Computed values

As measured, LaRu2Al2B (P4/mmm) has a volume of 16.73 Å³/atom (295 K, diffraction). We ran r2SCAN meta-GGA on LaRu2Al2B (P4/mmm) and found that its volumetric expansion from zero-point vibrations relative to the static lattice is 0.46 % of volume, its 300 K volume is 16.95 Å^3/atom, its density at room temperature is 6.63 g/cc, its static bulk modulus is 134 GPa, its volumetric elastic modulus at 0 K is 132 GPa and its volumetric elastic modulus at room temperature is 130 GPa.